First-principles data

## Ga4Bi3Sb in I-42m
r2SCAN+rVV10 results
V/N: 30.7 Å³/atom

## YMn3Ni2 in Cmmm
r²SCAN results
magnetization M: 0.00 μB per atom

## HgZn2S3 in Fdd2, substitutional aluminum on the zinc site (Al_Zn), 8a site at (0, 0, 1.0)
HSE results
ε(0/+) − E_v: 2.09 eV
donor ionization energy (0/+): 0.02 eV

## ZnTe in Cmcm
r2SCAN+rVV10 results
ħω_p (intraband, unscreened): 3.86 eV
minimum unscreened plasma energy over polarizations: 2.61 eV
lowest plasmon energy: 15.75 eV
total solar absorptance of an opaque surface: 63 %
light transmittance τ_v of a 10 nm layer: 41 %
width of the hyperbolic region: 0.15 eV

## cubic Fe3Al(110) deposited on cubic MgTe2(110)
r2SCAN+rVV10 results
shortest nearest-neighbour distance across the interface: 2.52 Å
potential step due to the interface dipole: 0.46 eV

## Sb8O8BrCl3F4 in P1
r2SCAN+rVV10 with the gap of HSE06, with independent particles results
extinction coefficient k of the film at 193 nm: 1.17
n (film, λ = 193 nm): 2.25

## Ti2ON in P-62m, superlattice, 1/1 stacking
r²SCAN results
V/N: 10.4 Å³/atom

## MnRhIr4 in C2/m
r²SCAN results
V/N: 14.0 Å³/atom

## LaNi2Ag3 in P6/mmm
r²SCAN results
nearest-neighbour Ni–Ag distance: 2.66 Å
nearest-neighbour La–Ni distance: 3.11 Å

## Mn3NbO8 in Cc
HSE results
computed minimum direct band gap: 2.35 eV

## Al2O3 in R-3
HSE results
V/N: 8.9 Å³/atom
lab value: Al2O3 (R-3c): volume 8.47 Å³/atom (diffraction)

## Ti4Rh2N in Fd-3m
r²SCAN results
ħω_p (intraband, unscreened): 1.80 eV
lowest plasmon energy: 12.65 eV
total solar absorptance of an opaque surface: 44 %
light transmittance τ_v of a 10 nm layer: 22 %
mean ε2 over 800–2500 nm (interband only, no Drude term): 42

## MoCu3 in P63/mmc, on the lattice of MoIr3
r2SCAN+rVV10 results
remark: doubtful: the average over energy may be far from the value at the Fermi level itself, and can even change the other way
density of states within about 0.2 eV of the Fermi energy: 0.902 states/eV per atom

## Pd3Pt2Au in P4/mmm
r²SCAN results
V/N: 15.4 Å³/atom

## cubic NdPdBi(110) deposited on cubic Ge(110)
r2SCAN+rVV10 results
work of separation: 1.66 J m-2
shortest nearest-neighbour distance across the interface: 2.52 Å
potential step due to the interface dipole: -1.14 eV

## La2Zn6Ge3 in P-62m, n-type carriers
HSE06 with spin–orbit coupling results
maximum S²σ/τ at 300 K: 7.3 ×10¹⁰ W/(m K² s)
maximum S²σ/τ at 600 K: 16 ×10¹⁰ W/(m K² s)
maximum S²σ/τ at 900 K: 21 ×10¹⁰ W/(m K² s)

## CuBe2GaSe4 in I-42m
r²SCAN results
occupied Se 4p band centre relative to the VBM: -3.66 eV

## BaPd3Rh4O12 in Im-3
r²SCAN results
formation energy per atom: -1.02 eV atom⁻¹

## Ce4CuIn3 in P4/mmm
optPBE-vdW results
remark: doubtful: it includes the strain energy of another functional's geometry
formation energy per atom: -0.28 eV atom⁻¹

## SrIrIn5 in P4/mmm, (101) face, top layer Sr, then In
r²SCAN results
vacuum work function: 2.52 eV

## W0.75Mo0.25Te2/WSeS vdW heterojunction
r2SCAN+rVV10 results
binding energy per unit area: 17.59 meV/Å^2
van der Waals gap: 3.632 Å
interface dipole barrier: -0.095 eV

## Cd2SeS in Pna21, temperature: 600, bands: hse06, carriers: electrons, doping: 19
strained cells' levels (r2SCAN, without spin-orbit coupling) results
electron DP constant: 4.1 eV

## YInTeO6 in P-31c, valence-band holes
r2SCAN with spin–orbit coupling results
remark: The holes are so heavy that they may hop rather than move in bands, which the calculation assumes
300 K Seebeck coefficient when doped to 1e+18 carriers per cubic centimeter: 805 μV/K
300 K Seebeck coefficient when doped to 1e+19 carriers per cubic centimeter: 606 μV/K
300 K Seebeck coefficient when doped to 1e+20 carriers per cubic centimeter: 408 μV/K
300 K Seebeck coefficient when doped to 1e+21 carriers per cubic centimeter: 214 μV/K

## ordered In0.25Ga0.75N in P-43m, nitrogen antisite on the gallium site (N_Ga)
r2SCAN with HSE06 band edges results
ZPL (e⁻ capture at q = +2): 1.14 eV
relaxation energy for electron capture in charge state +2: 0.39 eV
average phonon energy for electron capture in charge state +2: 59 meV
S (Huang–Rhys, lower bound) for e⁻ capture at q = +2: 6.6
classical CC-diagram barrier to nonradiative electron trapping by a defect of charge +2: 0.36 eV
photoluminescence peak energy for radiative recombination of a conduction-band electron with the defect in charge state +2: 0.75 eV

## stannite copper cadmium germanium selenide in I-42m, substitutional magnesium on the copper site (Mg_Cu), at the chemical potential limit most favorable to the defect
r2SCAN with HSE06 band edges results
remark: further charges may be stable
formation energy (E_F = E_g/2): 0.37 eV

## Y4Pd2InGe4 in C2/m
r²SCAN results
formation energy per atom: -0.96 eV atom⁻¹

## Cu2HgSiSe2S2 in C2
r²SCAN results
electronic dielectric constant: 9.63
ionic permittivity: 4.93
index of refraction: 3.10
birefringence: 0.148
normal-incidence reflectance below the band gap: 0.263
α_el: 29.5 Å³ per formula unit

## C2SF6 in P21/m
derived from diffusion Monte Carlo on cohesion (with LDA's fixed nodes) and from the RPA on formation and cohesion (on r2SCAN's orbitals) results
amount by which the random phase approximation underestimates the cohesive energy: 0.33 eV atom⁻¹

## Ca3Zn2Ga in P4/mmm
r²SCAN results
V/N: 24.4 Å³/atom

## Ca3Zn2O5 in Cmc21
r²SCAN results
computed energy band gap: 1.62 eV

## Ca3VI8 in R-3m
r2SCAN+U+rVV10 results
magnetization M: 0.00 μB per atom

## CaCdZn2S4 in Amm2, -1.5% axial strain in the [100] direction
r²SCAN results
lowest ω_opt(Γ) (< 0 if imaginary): 45.81 cm^-1
average high-frequency dielectric constant: 5.025
long-wavelength refractive index n_∞ averaged over polarisation directions: 2.242